r²SCAN+rVV10 predicts that Ni8Bi8SI (P4) has a volume of 22 Å3/atom. When Ni8Bi8SI (P4) is measured, the volume is 22.27 Å³/atom (293 K, diffraction).
r²SCAN+rVV10 gives BaSrI3 (No. 36) a volume of 42 Å3/atom.
PBE gives Rb4SnO4 (No. 2) a volume of 24 Å3/atom. When Rb4SnO4 (P-1) is measured, the volume is 22.45 Å³/atom (293 K, diffraction).
r2SCAN gives SmPd2As2 (No. 139) a volume of 19 Å3/atom.
PBE gives cubic zirconium(III) nitride a volume of 12 Å3/atom. Experiment gives it a volume of 11.99 Å³/atom (diffraction).
r²SCAN+U gives IrVO4 (No. 63) a volume of 12 Å3/atom.
PBEsol predicts that rhombohedral germanium(II) selenide has a volume of 22 Å3/atom. Measurements on GeSe (Pnma) find a volume of 22.57 Å³/atom (diffraction).
SevenNet-l3i5 (machine-learned potential) predicts that rock-salt TiN (Fm-3m) (+2% uniaxial strain along [111]) has a volume of 10 Å3/atom. Experimentally, unstrained TiN (Fm-3m) has a volume of 9.51 Å³/atom (diffraction).
PET-OMAD-S (machine-learned potential) predicts that calcite calcium carbonate (+3% [0001] uniaxial strain) has a volume of 12 Å3/atom. In the lab, unstrained CaCO3 (R-3c) shows a volume of 12.29 Å³/atom (298 K, diffraction).
r2SCAN predicts that ScBe2 (No. 191) has a volume of 14 Å3/atom.
r2SCAN gives Ta5Ni2Ge3 (No. 12) a volume of 16 Å3/atom.
PBEsol predicts that B2AsSb (No. 160) (+3% [0001] uniaxial strain) has a volume of 16 Å3/atom.
PBEsol predicts that bcc elemental rubidium (P = 2 GPa) has a volume of 61 Å3/atom. When Rb (Im-3m) at ambient pressure is measured, the volume is 88.23 Å³/atom (77 K, diffraction).
AM05 predicts that zinc-blende CdTe (F-43m) has a volume of 35 Å3/atom. As measured, it has a volume of 34.01 Å³/atom (diffraction).
r2SCAN gives Li2AgBiO4 (No. 12) a volume of 14 Å3/atom.
PET-MAD-S 1.6+D3(BJ) (machine-learned potential) predicts that caesium hexachloroplumbate(IV) (No. 225) has a volume of 31 Å3/atom. When it is measured, the volume is 31.39 Å³/atom (diffraction).
PBEsol predicts that rock-salt scandium monoarsenide (No. 225) has a volume of 20 Å3/atom. Measurements on it find a volume of 20.39 Å³/atom (diffraction).
PBEsol predicts that ferroelectric lithium metaniobate (No. 161) (P = 16 GPa) has a volume of 9 Å3/atom. Experiment gives LiNbO3 (R3c) at ambient pressure a volume of 10.62 Å³/atom (293 K, diffraction).
HSE06 gives LiCd2AlS4 (No. 121) a volume of 23 Å3/atom.
PBE gives zinc-blende SiGe a volume of 22 Å3/atom.
r2SCAN gives rock-salt CaO (Fm-3m) a volume of 14 Å3/atom. Measurements on CaO (Fm-3m) find a volume of 13.95 Å³/atom (298 K, diffraction).
r2SCAN predicts that ScBeC (No. 194) has a volume of 10 Å3/atom.
HSE06 gives antifluorite dipotassium telluride a volume of 46 Å3/atom. Experimentally, it has a volume of 46.50 Å³/atom (diffraction).
r2SCAN predicts that LiTiPtIn (F-43m) has a volume of 16 Å3/atom.
PET-OMat-S (machine-learned potential) predicts that rhombohedral Al4C3 (R-3m) (at 16 GPa) has a volume of 11 Å3/atom. In experiments on Al4C3 (R-3m) at ambient pressure, the volume is 11.42 Å³/atom (diffraction).
r2SCAN predicts that CsPd3Tl5 (No. 191) has a volume of 30 Å3/atom.
PBEsol predicts that RhGa3 (No. 221) has a volume of 15 Å3/atom. When RhGa3 (Cmc21) is measured, the volume is 15.56 Å³/atom (diffraction).
PBEsol predicts that SrAg (No. 123) has a volume of 28 Å3/atom. In experiments on SrAg (Pnma), the volume is 31.64 Å³/atom (diffraction).
r2SCAN predicts that half-Heusler TiNiSn (F-43m) (at 5 GPa) has a volume of 17 Å3/atom. Experimentally, TiNiSn (F-43m) at ambient pressure has a volume of 17.44 Å³/atom (diffraction).
r²SCAN+rVV10 gives Cs2BeSiO4 (F-43m) a volume of 14 Å3/atom.
r2SCAN predicts that LaPt3Be2 (No. 191) has a volume of 16 Å3/atom.
r²SCAN+rVV10 predicts that WMoCl6 (No. 225) has a volume of 28 Å3/atom.